Calculated properties

| Crystal | Symmetry | Case | Functional | Remark | Result | experiment |
|---|---|---|---|---|---|---|
| CaNb3O6 | Immm | - | DFT (r2SCAN) | - | m*_h,b 0.94 m_e; hole effective mass along the a axis 1.9 m_e; c-axis hole mass m_h,c 8.4 m_e | - |
| Cu2CdSiTe4 | I-4, no. 82 | temperature: 600, bands: hse06, carriers: electrons, doping: 19 | phonons at Γ and the response to a field (r²SCAN) | - | zero-frequency dielectric constant ε(0) given to AMSET 13.0; polar phonon effective energy ħω_eff 20 meV | - |
| Mg2BeZn3P4 | P-3m1, no. 164 | (0001)-oriented surface | the study of adsorption in HSE06+D4 (starting from r²SCAN's structures) | - | E_ads of NH3 (HSE06+D4) -1.16 eV | - |
| AlSb | P63/mmc, no. 194 | ε_biax = +2% in the (0001) plane, all other strains zero | DFT (LDA) | - | frequency of the lowest Γ-point optical mode (negative values denote imaginary frequencies) 98.81 cm-1 | - |
| CaLa2Ir2 | P4/mbm, no. 127 | - | DFT (r2SCAN) | - | distance between the nearest lanthanum and iridium atoms 3.02 angstrom; distance between the nearest calcium and iridium atoms 3.07 angstrom | - |
| YNiB2 | Amm2 | +2.25% uniaxial strain along [100] | DFT (LDA) | - | frequency of the lowest Γ-point optical mode (negative values denote imaginary frequencies) 142.7 cm-1 | - |
| Li3Mg2USe6 | C2/m, no. 12 | - | DFT (r2SCAN) | - | U spin moment magnitude (with SOC) 1.22 Bohr magnetons | - |
| Mg2Rh2In3 | C2/m, no. 12 | - | DFT (r2SCAN) | - | electric field gradient V_zz at Mg -1.63 ×10²¹ V/m²; η of the EFG at Mg 0.20; Mg quadrupolar coupling magnitude 7.85 MHz; max. NQR freq. (Mg) 2.34 MHz; electric field gradient V_zz at Rh -6.63 ×10²¹ V/m²; η of the EFG at Rh 0.06 | - |
| Dy2UC3 | C2/m, no. 12 | - | DFT (r2SCAN) | - | crystal elongation from the Wulff construction 1; equilibrium morphology flatness 1.01; Wulff area fraction of the main facet family 67 %; area-averaged γ of the equilibrium crystal shape (ECS) 1.12 J m-2; 5 nm particle formation energy -0.304 eV atom⁻¹; Wulff crystal sphericity 0.81 | - |
| MgCdTe2 | R3m, no. 160 | substitutional Pm on the Cd site, defect formation energy minimized over growth conditions | r²SCAN+rVV10 with HSE06 band edges | further charges may be stable | ΔE_f(q = +1) with the Fermi energy at the VBM 0.11 eV; ΔE_f(q = -1) with the Fermi energy at the VBM 4.41 eV; ΔE_f(q = -2) with the Fermi energy at the VBM 7.38 eV | - |
| Hf2Rh3Al9 | C2/c, no. 15 | - | DFT (r2SCAN) | - | Hf 5d orbital occupancy per atom 3.2; occupied Hf 5d band centre relative to E_F -2.71 eV; Rh 4d orbital occupancy per atom 8.5; occupied Rh 4d band centre relative to E_F -3.78 eV; Al 3p orbital occupancy per atom 2.2; occupied Al 3p band centre relative to E_F -4.24 eV | - |
| SrIr3Ge7 | R-3c, no. 167 | - | DFT (r2SCAN) | - | unscreened intraband plasma energy 2.42 eV; unscreened plasma energy (minimum over polarisation directions) 2.04 eV; lowest plasmon energy ħω_pl 17.72 eV; solar absorptance α_s (opaque) 51 %; luminous transmittance of a 10 nm thick film 21 %; spectral width of the hyperbolic regime 0.00 eV | - |
| FeNiPd | C2/m, no. 12 | - | DFT (r2SCAN) | - | electric field gradient V_zz at Fe 0.74 ×10²¹ V/m²; η of the EFG at Fe 0.41; electric field gradient V_zz at Ni -3.17 ×10²¹ V/m²; η of the EFG at Ni 0.46; Ni quadrupolar coupling magnitude 12.4 MHz; max. NQR freq. (Ni) 6.42 MHz | - |
| GaAl2Te3 | C2/m, no. 12 | 2D sheet, 2L | rVV10 | - | cleaving energy 0.32 J m-2 | - |
| Sc8RhSn2 | Immm, no. 71 | - | DFT (r2SCAN) | - | μ_0M_s 0.25 T; spin polarization ratio at the Fermi level 14 % | - |
| C28H12F4I2N2 | P-1, no. 2 | - | r²SCAN+rVV10 | - | calculated lowest direct bandgap including spin-orbit interaction 1.74 eV | - |
| Sc2SeS | P63/mmc | - | DFT (r2SCAN) | - | Sc 3d orbital occupancy per atom 2.0; occupied Sc 3d band centre relative to E_F -3.32 eV; Se 4p orbital occupancy per atom 4.8; occupied Se 4p band centre relative to E_F -4.73 eV; S 3p orbital occupancy per atom 4.7; occupied S 3p band centre relative to E_F -5.88 eV | - |
| B2 HfRu | Pm-3m | - | OFR2 | - | E_f -0.80 eV atom⁻¹ | formation enthalpy -183.6 kJ/mol (calorimetry) |
| Y2CS | R-3m, no. 166 | - | DFT (r2SCAN) | - | single-crystal elastic constant C11 219 GPa; single-crystal elastic constant C12 58.2 GPa; single-crystal elastic constant C13 56.6 GPa; single-crystal elastic constant C33 210 GPa; single-crystal elastic constant C44 83.5 GPa; single-crystal elastic constant C14 12.7 GPa | - |
| MgZnAl3 | P21/m, no. 11 | - | DFT (r2SCAN) | - | resistivity–mean free path product along the worst axis 11.7 ×10⁻¹⁶ Ω m² | - |
| Am2Sn2O7 | Fd-3m, no. 227 | - | DFT (r2SCAN) | - | opposite-spin valence band edge below the VBM 2.26 eV; CBM offset between the two spin channels 0.84 eV | - |
| Pt7Co | Fm-3m, no. 225 | - | PET-OMat-S (machine-learned potential) | - | Voigt–Reuss–Hill shear modulus 62.97 GPa; Young's modulus E in the Hill approximation 172.6 GPa; elastic constant C11 277.1 GPa; elastic constant C12 194.5 GPa; elastic constant C44 83.55 GPa; VRH Poisson's ratio 0.370 | - |
| Ba2SrY2Cu2PtO10 | C2/m, no. 12 | - | r²SCAN+U | - | volume 14.0 Å^3/atom | - |
| Ba3Sr4Mg | P4/mmm, no. 123 | - | DFT (r2SCAN) | - | normalized volume derivative of the magnetic moment, (V/M)(dM/dV) -0.01; bulk modulus B 11.2 GPa | - |
| AgInSeS | I212121, no. 24 | - | DFT (r2SCAN) | - | bulk modulus B 54 GPa | - |
| Ca3Ga2Si4 | C2/m, no. 12 | - | DFT (r2SCAN) | - | 3d-projected local density of states at the Fermi level per eV per calcium atom 0.42; 4s-projected local density of states at the Fermi level per eV per gallium atom 0.041; 4p-projected local density of states at the Fermi level per eV per gallium atom 0.25; 3p-projected local density of states at the Fermi level per eV per silicon atom 0.17 | - |
| Am(CO3)F | P-62m | - | r²SCAN shifted to the HSE06 gap | - | ordinary index n_o at 589 nm (E ⊥ c) 1.75; c-axis refractive index at 589 nm 1.97 | - |
| RbLiUSe3 | Cmcm, no. 63 | - | r²SCAN+rVV10 shifted to the HSE06 gap | - | refractive index n (λ → ∞) 2.23; high-frequency dielectric constant ε_∞ 4.95; real part of the complex refractive index at 589 nm 2.36; zero-frequency electronic birefringence Δn(0) 0.211; double refraction for 589 nm light 0.292; direct-transition absorption onset at α = 1 × 10⁴ cm⁻¹ 2.64 eV | - |
| CaAl2Se4 | Cccm, no. 66 | positive charge carriers (holes) | HSE06 + spin-orbit coupling | - | thermopower S with 1e+18 carriers/cm³ at room temperature 566 uV/K; thermopower S with 1e+19 carriers/cm³ at room temperature 370 uV/K; thermopower S with 1e+20 carriers/cm³ at room temperature 191 uV/K; thermopower S with 1e+21 carriers/cm³ at room temperature 63 uV/K | - |
| Zn(N3)2 | C2, no. 5 | - | r²SCAN, of the electrons alone, at long wavelengths | - | optical anisotropy Δn 0.409; refractive index 1.710 | - |
| Fm-3m Co2FeGa(100) on P-3m1 Ba3MgNb2O9(01-11) | - | - | r²SCAN+rVV10 with HSE06 band edges | this method failed a lab check: a barrier's change between two metals on one substrate | φ_Bn 1.08 eV; φ_Bp 3.18 eV | - |
| Ti4GeSi7 | I212121, no. 24 | neutral vacancy on the Si sublattice, Wyckoff position 8d at (0.16, 0.25, 0.62), in the Si-rich limit | DFT (r2SCAN) | - | formation enthalpy 2.29 eV | - |